The neutral Ag vacancy in Na₄Ag₂SbBi [Amm2] (32-atom supercell) was studied in r2SCAN meta-GGA, where its mean radial displacement of the defect's first coordination shell (positive outward) equals 0.034 angstrom and its largest displacement magnitude among host-lattice atoms equals 0.110 angstrom.
Within r²SCAN with HSE06 band edges, a Sn self-interstitial in SnNb₂O₆ [C2/c] (defect formation energy minimized over growth conditions) (remark: further charges may be stable) is found to have an E_form at the VBM (q = +4) of -3.75 eV and an E_form at the VBM (q = +3) of -2.21 eV.
Ba₂YO₃F [P4/nmm] was studied in r2SCAN meta-GGA, where its frequency ω of the strongest infrared-active mode equals 244 cm^-1, its IR intensity of the most intense mode equals 1275 km/mol, its total integrated IR intensity equals 4507 km/mol and its highest LO frequency of the IR-active modes equals 617 cm^-1.
Y₁₂InSn₃ [P4/mmm] was studied in optB88-vdW (remark: doubtful: it includes the strain energy of another functional's geometry), where its ΔH_f equals -0.40 eV/atom.
NiAl [P213] was studied in r2SCAN meta-GGA, where its electric field gradient (EFG) V_zz at nickel nuclei equals 0.52 ×10²¹ V/m², its Ni-site field-gradient asymmetry parameter equals 0.00, its modulus of the nickel nuclear quadrupole coupling e²Qq/h equals 2.05 MHz, its highest nuclear quadrupole resonance frequency of nickel equals 1.02 MHz, its electric field gradient (EFG) V_zz at aluminum nuclei equals -1.93 ×10²¹ V/m² and its Al-site field-gradient asymmetry parameter equals 0.00.
Ru₂CoCuAl₄ [P4mm] was studied in HSE06 hybrid DFT, where its density of states within about 0.2 eV of the Fermi energy equals 0.328 states/eV per atom, its spin polarisation of the electronic states near the Fermi level equals 12.46 % and its maximum local spin moment equals 1.250 μ_B.
Within r²SCAN+rVV10, Ca₆P₂NBr₃ [C2/m] is found to have a computed E_gap of 2.03 eV.
Within r2SCAN meta-GGA, φ-Mn₃Al₁₀ is found to have an intermediate-to-maximum principal plasma frequency ratio of 1, a total solar absorptance of a smooth, flat surface of 38 %, a visible light transmittance of a film 10 nm thick of 15 %, a negative of the ratio of the real to the imaginary part of the permittivity at 250 nm of 0.83, a reflectivity R(λ = 250 nm) of 64 % and a reflectance contrast between polarisations at 250 nm of 0 points.
AcMo(BO₃)₂ [R3̄] was studied in r²SCAN+U, where its average volume per atom equals 12.4 Å3/atom.
Within r2SCAN meta-GGA, Sc6Se5 [C2/m] (remark: metallic, and in good metals electrons carry most of the heat) is found to have an electronic thermal conductivity from the Wiedemann–Franz law at 300 K of 6.3 W m-1 K-1, a ratio of bulk modulus to shear modulus of 2.05, a longitudinal wave velocity of 5.22 km/s, a v_t of 2.84 km/s, an average speed of sound of 3.16 km/s, a Debye temperature θ_D of 340 K and an amorphous limit of the lattice thermal conductivity of 0.79 W m-1 K-1.
Within r2SCAN meta-GGA, MgNiSc₃N₄ [Cmcm] is found to have a shear modulus μ of 113 GPa and a Young's modulus of 280 GPa.
the GaAs–AlSb₀.₅₆₂₅P₀.₄₃₇₅ heterointerface on GaAs(001) was studied in HSE06+SOC, where its computed band gap E_g of GaAs equals 1.304 eV and its computed band gap E_g of AlSb0.5625P0.4375 equals 1.027 eV.
YBiOS₂ [P4/nmm] (at T = 600 K) was studied in r²SCAN+rVV10, where its Λ_median of heat-carrying phonons equals 4.2 nm, its median v_g (heat carriers) equals 2.6 km/s and its median relaxation time of heat-carrying phonons equals 1.8 ps.
Ti2RhIrSb2 [Pm] was studied in r²SCAN+SOC, where its hole-band spin splitting equals 0.00 meV and its spin splitting Δ_CB equals 0.00 meV.
Pt2InSb [P-6m2] was studied in r2SCAN meta-GGA, where its unscreened free-electron (Drude) plasma energy equals 6.61 eV, its lowest principal unscreened plasma frequency equals 4.58 eV, its lowest volume plasmon energy E_p equals 14.61 eV, its negative of the ratio of the real to the imaginary part of the permittivity at 633 nm equals 0.47 and its solar absorptance α_s (opaque) equals 38 %.
Within r2SCAN meta-GGA, CrMnRhSi [F4̄3m] is found to have an ε_2^inter(0.5 eV) of 16, an ε_2^inter(0.75 eV) of 21, an ε_2^inter(1 eV) of 19, an ε_2^inter(1.25 eV) of 19, an ε_2^inter(1.5 eV) of 22 and an ε_2^inter(2 eV) of 16.
Within r2SCAN meta-GGA, Ti₃Se [Cmcm] is found to have a rate of change of the top mode's frequency with pressure of 3.8 cm-1/GPa, a mode gamma of the highest-energy phonon of 1.73, a lowest mode Grüneisen constant from 50 cm-1 upwards of 0.6 and a K of 135 GPa.
The (112) surface of Cu3Si [I4/mmm] (ending in Cu3Si over Cu3Si) was studied in r2SCAN meta-GGA, where its work function equals 4.93 eV.
Al on Si's site in coesite (SiO2) [C2/c] (site 8f at 0.22 0.41 0.46) was studied in r²SCAN with HSE06 band edges (remark: further charges may be stable), where its unpaired electron number in the q = 0 state equals 1 and its unpaired electron number in the q = -1 state equals 0.00.
Within r²SCAN+rVV10 shifted to the HSE06 gap, Rb₃Na₃CdBr₈ [R3̄m] is found to have a long-wavelength refractive index of 1.68, a high-frequency dielectric constant ε_∞ of 2.83, a RI at 589 nm of 1.71, a long-wavelength refractive-index anisotropy of 0.005, an optical birefringence at 589 nm of 0.006 and an Abbe no. of 33.
Within r2SCAN meta-GGA, CaHf2Ni9 [R-3m] is found to have an avg. Bader charge (Ca) of 1.32 e, an avg. Bader charge (Hf) of 1.55 e and an avg. Bader charge (Ni) of -0.49 e.
Ca₂SiAl [Cmcm] was studied in DFT (PBEsol), where its Θ_D (elastic) equals 434.7 K.
Ba₂Au₇In [P4̄m2] was studied in r2SCAN meta-GGA, where its absorptive part ε_2 of the interband dielectric function averaged from 800 to 2500 nm equals 34.
FrAlS₂ [C2/c] was studied in r²SCAN+rVV10 shifted to the HSE06 gap, where its long-wavelength refractive index equals 1.93, its high-frequency dielectric constant ε_∞ equals 3.72, its RI at 589 nm equals 1.98, its long-wavelength refractive-index anisotropy equals 0.055, its optical birefringence at 589 nm equals 0.060 and its Abbe no. equals 28.
KLuPo₂ [R3̄m] was studied in r²SCAN+SOC, where its hole-band spin splitting equals 0.00 meV, its valence-band spin-splitting coefficient α equals 0.00 eV Å, its spin splitting Δ_CB equals 0.00 meV and its k-linear conduction-band spin-splitting coefficient equals 0.00 eV Å.
PdAgZn₂ [Fm3̄m] was studied in r2SCAN meta-GGA, where its C11 equals 144 GPa, its C12 equals 130 GPa and its C44 equals 72.0 GPa.
Within r2SCAN meta-GGA, InAlGa₂AsSb₃ [Pm] is found to have a ΔH_f of -0.26 eV/atom.
Mg₂ZnTe₃ [P3̄m1] was studied in DFT (PBEsol), where its ΔH_f equals -0.57 eV/atom.
AgZn₂InS₄ [I4̄2m] was studied in r2SCAN meta-GGA, where its average volume per atom equals 21.9 Å3/atom.
Within r2SCAN meta-GGA, SrPbHg2F8 [I-4m2] is found to have a number of 2p electrons per fluorine atom in filled states of 5.7 and a DOS-weighted average of E − E_VBM over occupied F 2p states of -2.78 eV.
BaAu₂ [P6/mmm] was studied in r2SCAN meta-GGA, where its Drude plasma frequency equals 4.17 eV, its Fermi velocity v_F (rms) equals 8.50 ×10⁵ m/s, its ρ·λ equals 24.8 ×10⁻¹⁶ Ω m², its minimum plasma frequency equals 3.17 eV, its highest plasma frequency ω_p in any direction equals 4.59 eV and its ρλ product along the best axis equals 21.1 ×10⁻¹⁶ Ω m².
In experiments on Pd2In (Pnma), the formation enthalpy is -181.2 kJ/mol (powder, 320 K, liquid-tin solution calorimetry). Within OFR2, Pd2In [Fd-3m] is found to have a ΔH_f of -0.21 eV/atom.